monoclinic dimercury sulfate (C2) | hybrid DFT (HSE06) | computed least direct gap: 4.08 eV
ε-TiH2 (I4/mmm) | PET-OMAD-S (machine-learned potential) | volume: 7 Å³/atom [observed: volume 7.25 Å³/atom (diffraction)]
cubic BAs (F-43m), +1.2% uniaxial strain along [111] | GFN1-xTB (tight binding) | lowest optical phonon at the zone centre (negative if imaginary): 686.0 cm⁻¹
orthorhombic PaO$_5$I (Pmn2$_1$) | DFT (r2SCAN) | density: 5.92 g/cm³ | energy above competing phases: 27 meV/atom | cohesive energy: 5.14 eV/atom
tetragonal YNaSi$_2$N$_4$ (I$\bar{4}$) | PBEsol ΔSCF | Stokes shift of Ce³⁺: 0.14 eV
Cu3(BO3)2 (P-62m) | DFT (r2SCAN) | density: 2.94 g/cm³ | energy above competing phases: 141 meV/atom | cohesive energy: 5.20 eV/atom
tetragonal LaCaH$_5$ (P4/mmm) | r2SCANh | density: 3.55 g/cm³ | energy above competing phases: 101 meV/atom
NaCl-type caesium fluoride, under 3 GPa pressure | DFT-PBE (remark: doubtful) | mean linear thermal expansion coefficient at 300 K: 21.27 10⁻⁶/K | mean Grüneisen parameter at 300 K: 1.436 [observed: CsF (Fm-3m) at ambient pressure: linear thermal expansion coefficient 31.7 10⁻⁶/K, Grüneisen parameter 1.49 (expansion)]
ε-tantalum(III) nitride (P$\bar{6}$2m) | DFT (r2SCAN) | resistivity at 300 K: 11 μΩ cm [observed: resistivity 128 μΩ cm (ε)]
orthorhombic silicon(IV) sulfide (Ibam), +2.4% isotropic strain within the (100) plane | r2SCAN+rVV10 | computed band gap: 3.0 eV
Ca3PBrCl2 (P4/mmm) | DFT (r2SCAN) | magnetic moment: 0.0 μB/atom
trigonal AlKAsH (P3m1) | at 0 K, r2SCAN | largest clamped Pockels coefficient r: 1.60 pm/V | largest clamped n³r: 22.6 pm/V | clamped n³r over the permittivity along the field in the best direction: 2.52 pm/V